Simulation summary

r²SCAN predicts that kröhnkite-type Na2Cd(SO4)2·2H2O has a hole eff. mass (2° from ab-plane normal) of 2.2 m₀, a hole band mass in a direction inclined at 2° to [100] of 5.0 m₀ and a hole effective mass along the b axis of 7.1 m₀. r²SCAN gives Sc5Se5Te (C2/m) a Vzz at the Te nucleus of 2.83 ×10²¹ V/m² and an electric field gradient asymmetry η at the tellurium nucleus of 0.84. r²SCAN gives AsGe8Sb2Te5Zr8 (P4mm) a compression modulus of 97 GPa. PBEsol+U gives mullite-type Bi2Fe4O9 a frequency of the highest polar LO mode of 822 cm⁻¹. r²SCAN + SOC predicts that CsRbTe5 (Cm) has a spin splitting of the valence band of 0.00 meV, a spin-splitting parameter α of the valence band of 0.06 eV Å and a conduction-band spin splitting of 21 meV. r²SCAN+rVV10 predicts that Br6HgNb (C2/m) has an energy above the convex hull of 56 meV atom⁻¹, a cohesive energy Ec of 2.87 eV/atom, a D_calc of 5.21 g/cm³ and a heat of formation with spin-orbit effects included of -0.817 eV/atom. HSE predicts that BF8N (Pbcm) has a theoretical direct gap Eg^dir of 7.12 eV and a theoretical band-gap energy (incl. SOC) of 7.07 eV. HSE06 + SOC gives holes in Cl4GaLi (P21/c) (remark: The holes are so heavy that they may hop rather than move in bands, which the calculation assumes) a thermoelectric power at 300 K and a carrier density of 1e+18 cm⁻³ of 703 uV/K, a thermoelectric power at 300 K and a carrier density of 1e+19 cm⁻³ of 505 uV/K, a thermoelectric power at 300 K and a carrier density of 1e+20 cm⁻³ of 312 uV/K and a thermoelectric power at 300 K and a carrier density of 1e+21 cm⁻³ of 146 uV/K. r²SCAN+rVV10 gives Sc2Se3 (R-3m) a vib. free energy (50 K) of 31 meV atom⁻¹, a vib. free energy (100 K) of 27 meV atom⁻¹, a vib. free energy (200 K) of 8 meV atom⁻¹, a vib. free energy (298 K) of -23 meV atom⁻¹, a vib. free energy (600 K) of -157 meV atom⁻¹ and a vib. free energy (1000 K) of -396 meV atom⁻¹. When unstrained Ge3N4 (Fd-3m) is measured, the refractive index is 2.4 (Brillouin scattering combined with laser ultrasonics). GGA-PBEsol gives beta-Ge3N4 (biaxially strained by -3% in the (10-10) plane) a lowest Γ-point phonon frequency excluding acoustic modes (imaginary reported as negative) of 104.0 cm⁻¹, an orientationally averaged electronic relative permittivity εr,∞ of 5.075 and a mean long-wavelength refractive index of 2.253. r²SCAN+rVV10 predicts that Gd2BiO2(103) (I4/mmm) on a zinc sulfide (110) (F-43m) substrate, fit 2 (remark: this method failed a lab check: work of separation) has a work of separation of 0.729 J m⁻². HSE gives the Cu(Si) defect in C2N4Si (Pn-3m) (substituted fraction x = 1/4) a theoretical widest gap in the density of states around EF of 3.892 eV, a theoretical energy separation between the highest filled and lowest empty states of 0.443 eV, a M_tot per cell of 3 μ_B and a highest spin magnetic moment among all atomic sites of 0.720 μ_B. r²SCAN+rVV10 predicts that Be2F3I (Cm) has a volume of 18.8 A^3/atom. GGA-PBEsol predicts that CoCuTi (Cmcm) has an enthalpy of formation of -0.29 eV/atom. GGA-PBEsol predicts that WMoGeSi3 (P4mm) (+0.75% biaxial strain in the (001) plane) has a theoretical band gap of 0.00 eV. r²SCAN gives CuEr3S7Si (P63) a highest electromechanical coupling k² in the thickness-shear mode of 23.4 %, a largest effective transverse piezoelectric coefficient of a clamped film of 1.68 C/m² and a largest energy harvesting figure of merit e31,f²/ε of 15.4 GPa. r²SCAN with HSE06 band edges gives the v(Sr) defect in CuOSbSe2Sr (P21/m) (at the allowed chemical potentials that minimize its formation energy) (remark: further charges may be stable) a defect formation energy at mid-gap of 0.86 eV. r²SCAN gives VO2F (Cc) (at 600 K) a v_median of heat carriers along the axis of largest κ of 3.1 km/s and a median lifetime of the phonons responsible for heat conduction along the easiest heat-flow direction of 0.65 ps. r²SCAN gives ScZr4 (Imma) an avg. Bader vol. (Sc) of 13.4 Å³ and an avg. Bader vol. (Zr) of 25.9 Å³. r²SCAN gives CeCo2Ge2 (I4/mmm) a Ge NQCC (absolute value) of 43.3 MHz and a highest-frequency Ge NQR line of 7.21 MHz. r²SCAN gives B6Dy2Re (Pbam) (remark: 4f levels left out) a theoretical band gap of 0.00 eV. r²SCAN predicts that half-Heusler AuLuPb has a theoretical band gap of 0.00 eV. r²SCAN predicts that CuGa11La (C2/m) has an imaginary part of the dielectric constant due to interband transitions at 3 eV of 14 and an imaginary part of the dielectric constant due to interband transitions at 5 eV of 3.7. r²SCAN+U gives CaO8P2W (C2/m) a volume of 12.6 A^3/atom.